| Compound | Symmetry | System | Functional | Remark | Result | measured |
|---|---|---|---|---|---|---|
| AuPd2In | P4/mmm | - | TPSS | - | density of states within about 0.2 eV of the Fermi level 0.193 states/eV per atom; mean Fermi velocity 6.279 10⁵ m/s | - |
| amorphous C48H27B25 at 2.213 g/cm³ | - | - | r2SCAN+rVV10 | a learned potential made the glass; the glass is under strong stress | mean Born charge (B) 1.13 e; mean Born charge (C) -0.58 e; mean Born charge (H) -0.02 e | - |
| Lu3MoO6 | R-3 | - | HSE06 hybrid DFT | - | theoretical band gap 2.87 eV | - |
| VS3 | P2_1/m, monoclinic | - | r2SCAN+rVV10 shifted to the HSE06 gap | - | refractive index at 589 nm (perpendicular to the ab plane) 3.27; refractive index at 589 nm (at 8° from b) 3.62; refractive index at 589 nm (at 7° from a) 3.94 | - |
| Zn3Ni2Mn4O12 | C2/c | - | r2SCAN+U | - | shear modulus 70.2 GPa; Young's modulus 187 GPa; Poisson ratio 0.33; density 5.54 g/cm³; hydrostatic bulk modulus 183 GPa; universal anisotropy index 0.58 | - |
| SrMg2Bi2 | P-3m1, trigonal | oxygen atom occupying a bismuth lattice site, in the growth that favours it most | r2SCAN+rVV10 with HSE06 band edges | - | formation energy with Fermi level in mid gap 2.75 eV | - |
| In3PAs2 | Cmc21 | - | HSE06 hybrid DFT | - | theoretical band gap 0.78 eV | In3PAs2 (alloy, F-43m): band gap 0.7 eV (0 K, transmission edge and photoluminescence) |
| BaPdInSn2 | I4mm, tetragonal | 119Sn Mössbauer effect | r2SCAN meta-GGA | - | isomer shift against CaSnO3 or SnO2 (Sn) 2.19 mm/s; quadrupole splitting (Sn) -1.46 mm/s; field gradient Vzz (Sn) 16.6 ×10²¹ V/m²; field gradient's asymmetry (Sn) 0.59 | - |